At the HSE06 hybrid DFT level, Cr1 K1 P2 S2 Se5 (C2, No. 5) shows a theoretical band gap of 2.53 eV. According to mBEEF, Zr2N (I41/amd) has a volume of 16.2 Å³ per atom. At the r2SCAN+SOC level, Ni4Pd2Pt3 (C2/m) shows a spin magnetisation of 0.51 T. According to DD-r2SCANH, Bi1 Cs1 S1 Se1 (R3m, No. 160) (biaxially strained by +0.8% in the (0001) plane) has a theoretical smallest direct gap of 2.450 eV. At the HSE06 hybrid DFT level, F5 Mn1 Sr1 (C2/c, No. 15) shows a theoretical least direct gap of 4.10 eV. According to r2SCAN meta-GGA, Ca2 O8 Sn3 (C2/m, No. 12) has an elastic constant (C44) of 63.3 GPa, an elastic constant (C55) of 55.1 GPa, an elastic constant (C66) of 31.0 GPa, an elastic constant (C15) of -0.7 GPa, an elastic constant (C25) of -6.9 GPa and an elastic constant (C35) of -30.0 GPa. At the GAM level, Ba1 I1 In1 O6 (P312, No. 149) shows a shear modulus (Hill average) of 34.17 GPa, a Young's modulus (Hill average) of 89.30 GPa, an elastic constant C11 of 161.9 GPa, an elastic constant C12 of 81.49 GPa and an elastic constant C13 of 41.86 GPa. At the r2SCAN+rVV10 with HSE06 band edges level, the AgAlTe2(101)/AgGaTe2(101) interface, lattice match 2 (remark: not checked against measurements) shows a valence offset (film less substrate) of -0.27 eV and a conduction offset (film less substrate) of 0.63 eV. According to r2SCAN meta-GGA, D019 Ti3Ga (P6_3/mmc, No. 194) has a resistivity at 300 K (a) of 84 μΩ cm and a resistivity at 300 K (c) of 29 μΩ cm. At the HISS level, Al4 Cu5 Ru1 (P3m1, No. 156) shows a volume of 13.6 Å³ per atom. At the r2SCAN meta-GGA level, LaAg2Zn3 (P6/mmm) (remark: metallic, and in good metals electrons carry most of the heat) shows an electronic thermal conductivity by Wiedemann Franz at 300 K of 30 W/(m K), a bulk over shear modulus of 2.29, a longitudinal sound speed of 4.11 km/s, a transverse sound speed of 2.16 km/s, a mean sound speed of 2.41 km/s, a Debye temperature of 268 K and a minimum lattice thermal conductivity of 0.65 W/(m K). At the r2SCAN meta-GGA level, Ni2 Pt1 Rh1 Si2 (P4mm, No. 99) shows a bulk modulus of 236 GPa. According to HSE06 hybrid DFT, NaLa2IrO6 (P21/c) has an electronic permittivity of 4.81, a refractive index of 2.19, a birefringence of 0.127, a reflectance below the gap of 0.140 and an electronic polarisability of 17.9 Å³ per formula unit. At the rVV10 level, C4H9NSe3 (P212121) shows a volume of 13.3 Å³ per atom. At the HSE06 hybrid DFT level, Mg2 Ra1 S3 (010) (Immm, No. 71) (13.0 Å thick film) shows a surface ionization energy of 5.35 eV. According to r2SCAN meta-GGA, As1 O6 Sb1 Sr1 (P312, No. 149) has a powder d of 0.89 pm/V, a largest d with pump and harmonic polarised alike of 1.29 pm/V and a Miller ratio of 0.076 pm/V. At the r2SCAN meta-GGA level, orthorhombic dicalcium germanide shows a mean phonon frequency (Ca) of 156 cm-1 and a mean phonon frequency (Ge) of 123 cm-1. At the r2SCAN+rVV10 level, KGeAsSe3 (P21/m) shows a distance to the next valence band of 0.66 eV. According to r2SCAN+rVV10 with HSE06 band edges, interstitial O in WO2Cl2 (Pmc21) (in equilibrium with the phases into which the crystal would decompose) (remark: further charges may be stable) has a formation energy with Fermi level at valence band top (charge 0) of 3.97 eV. At the r2SCAN meta-GGA level, Eu1 F7 Sn1 (P2_1/c, No. 14) shows a nearest neighbours (Sn–F) of 1.97 Å and a nearest neighbours (Eu–F) of 2.23 Å. At the r2SCAN meta-GGA level, La1 Mg4 Rh1 (Pmma, No. 51) shows a bulk modulus of 48 GPa. At the r2SCAN+DMFT at 600 K with a fixed double counting, paramagnetic level, inverse Heusler Fe2CoSi (F-43m, No. 216) shows a paramagnet's gap by DMFT of 0.0 eV, a largest instantaneous local moment along one axis by DMFT of 2.61 μB and a paramagnet's largest lasting local moment along one axis by DMFT of 2.33 μB. At the r2SCAN meta-GGA level, Co3 Hf2 Sn2 (R3m, No. 160) shows a largest spin moment within a sphere of 1.39 μB. According to r2SCAN+SOC, CsTl2ClF2 (P21/m) has a valence spin splitting of 0.00 meV, a valence spin splitting coefficient α of 0.00 eV Å, a conduction spin splitting of 0.00 meV and a conduction spin splitting coefficient α of 0.00 eV Å. At the r2SCAN meta-GGA level, Ba3LaAu2Ga6 (P6/mmm) shows a quadrupole coupling size (La) of 17.8 MHz, a highest NQR line (La) of 3.81 MHz, a field gradient Vzz (Ga) of 1.72 ×10²¹ V/m², a field gradient's asymmetry (Ga) of 0.01, a quadrupole coupling size (Ga) of 7.12 MHz and a highest NQR line (Ga) of 3.56 MHz. At the PET-MAD-S 1.6 (machine-learned potential) level, antiperovskite Sr3SnO (Pm-3m) shows a longitudinal speed of sound in a polycrystal of 4.519 km/s, a transverse speed of sound in a polycrystal of 2.747 km/s and an elastic Debye temperature of 299.8 K. At the r2SCAN+rVV10 with HSE06 band edges level, the MoSe2(0001)/ScAl3N4(010) [wurtzite (11-20)] interface shows a valence offset (film less substrate) of 0.81 eV and a conduction offset (film less substrate) of -2.83 eV. At the HSE06 hybrid DFT level, GdScS3 (Pnma) shows a theoretical band gap of 2.80 eV. When it is measured, the band gap is 2.1 eV (optical band gap). According to r2SCAN meta-GGA, Ce2TaIr4Si3 (P-4m2) has a states at the Fermi level per eV per atom of its element (Ce 5d) of 0.70, a states at the Fermi level per eV per atom of its element (Ce 4f) of 1.58, a states at the Fermi level per eV per atom of its element (Ta 5d) of 1.44, a states at the Fermi level per eV per atom of its element (Ir 5d) of 0.28 and a states at the Fermi level per eV per atom of its element (Si 3p) of 0.25. At the r2SCAN+rVV10 level, As2 Be1 Si1 (Pna2_1, No. 33) shows a volume of 18.8 Å³ per atom. At the PET-OMAD-S (machine-learned potential) level, N6 Ti2 Y3 Zr1 (C2/m, No. 12) shows an energy of formation of -1.87 eV per atom. At the r2SCAN meta-GGA level, PbB5O7F3 (Cmc21) (at 300 K) shows a median speed (heat carriers) of 2.0 km/s.